First-principles data

compound & symmetry & case & theory & remark & result & expt. \\
\hline
bixbyite dysprosium oxide & - & Dy vacancy (V$_\text{Dy}$), 8a position with (x, y, z) = (0, 0, 0) & r2SCAN with HSE06 band edges & - & photoluminescence linewidth at 300 K for recombination of a conduction-band electron with the defect in charge state -2 0.64 eV & - \\
LaCuO3 & R-3c & - & DFT-PBEsol & - & volume per atom 11.3 Å³/atom & volume = 11.54 Å³/atom (diffraction) \\
orthorhombic YCu$_3$Zn$_2$ & Cmmm, orthorhombic & - & DFT-r2SCAN & - & Y-site V$_{zz}$ 4.57 ×10²¹ V/m²; Y-site field-gradient asymmetry parameter 0.23; Zn-site V$_{zz}$ 3.59 ×10²¹ V/m²; Zn-site field-gradient asymmetry parameter 0.36; magnitude of C$_Q$(Zn) 10.6 MHz; highest pure quadrupole resonance frequency of zinc 3.10 MHz & - \\
rhombohedral Cu$_2$ZrCl$_6$ & R-3, rhombohedral & - & DFT (LDA) & - & bulk modulus B$_0$ 32 GPa & - \\
tetragonal Ti$_4$Zn$_5$ & I4/mmm, tetragonal & - & DFT-r2SCAN & metallic, and in good metals electrons carry most of the heat & bulk/shear modulus ratio 2.05; longitudinal elastic wave velocity (v$_l$) 5.40 km s⁻¹; v$_t$ 2.93 km s⁻¹; average sound speed v$_{avg}$ 3.27 km s⁻¹; Debye characteristic temperature 392 K; κ$_{min}$ 1.0 W m-1 K-1 & - \\
tetragonal LiMnSb & P4/nmm, tetragonal & - & DFT-r2SCAN & - & mean Mn spin magnetic moment including the spin polarization it induces 4.7 μB & - \\
PrFe4P12 & Im-3 & - & revPBE+D3 & - & bulk modulus B$_0$ 179 GPa & - \\
monoclinic SrCu$_2$F$_8$ & C2/m, monoclinic & - & r2SCAN+rVV10 & - & rigid-layer exfoliation energy 24.9 meV/Å²; interlayer distance in the bulk crystal 4.76 Å; closest interlayer contact distance 2.46 Å & - \\
Y3InO6 & R-3 & - & DFT-r2SCAN & - & r.m.s. amplitude of thermal vibration of Y along the c-axis at T = 298 K 0.067 Å; √⟨u_⊥c²⟩ of Y at 298 K 0.062 Å; r.m.s. amplitude of thermal vibration of In along the c-axis at T = 298 K 0.067 Å; √⟨u_⊥c²⟩ of In at 298 K 0.062 Å; r.m.s. amplitude of thermal vibration of O along the c-axis at T = 298 K 0.082 Å; √⟨u_⊥c²⟩ of O at 298 K 0.075 Å & - \\
orthorhombic cobalt monophosphide (101) & - & - & DFT-r2SCAN & - & work function Φ 5.40 eV & - \\
Ag2CdSnSeS3 & Cm & - & r2SCAN+rVV10 & - & phonon cutoff frequency 353 cm^-1; highest LO phonon frequency at Γ 353 cm^-1; average phonon frequency ⟨ω⟩ 158 cm^-1; T$_D$ derived from the average phonon frequency 302 K; largest gap in the phonon spectrum 47 cm^-1; ZPVE 29.3 meV per atom & - \\
monoclinic RbPaCl$_5$ & C2/c, monoclinic & - & r2SCAN+rVV10 & - & net magnetization 0.00 μ_B/atom & - \\
rhombohedral perovskite cesium germanium iodide & - & - & r2SCAN+rVV10 & - & energy offset between the first and second valence bands 1.27 eV & - \\
triclinic C$_{18}$H$_{14}$N$_4$ & P-1, triclinic & - & r2SCAN+rVV10 & - & 2p orbital population per C atom (occupied states) 2.7; normalized first moment of the occupied C 2p projected density of states about the VBM -5.16 eV; 1s orbital population per H atom (occupied states) 0.7; normalized first moment of the occupied H 1s projected density of states about the VBM -5.94 eV; 2p orbital population per N atom (occupied states) 3.5; normalized first moment of the occupied N 2p projected density of states about the VBM -3.87 eV & - \\
monoclinic Ca$_2$Sb$_2$S$_5$ & P2$_1$/c, monoclinic & - & a hybrid's calculation of manganese's light (HSE06 ΔSCF on r2SCAN+U's structure, scaled to measurement) & - & Mn²⁺ photoluminescence (PL) energy 1.836 eV & - \\
orthorhombic NbRhIr$_4$ & Cmmm, orthorhombic & - & DFT-r2SCAN & - & optical reflectivity R at 450 nm 65 %; optical reflectivity R at 550 nm 66 %; optical reflectivity R at 633 nm 68 %; optical reflectivity R at 650 nm 68 % & - \\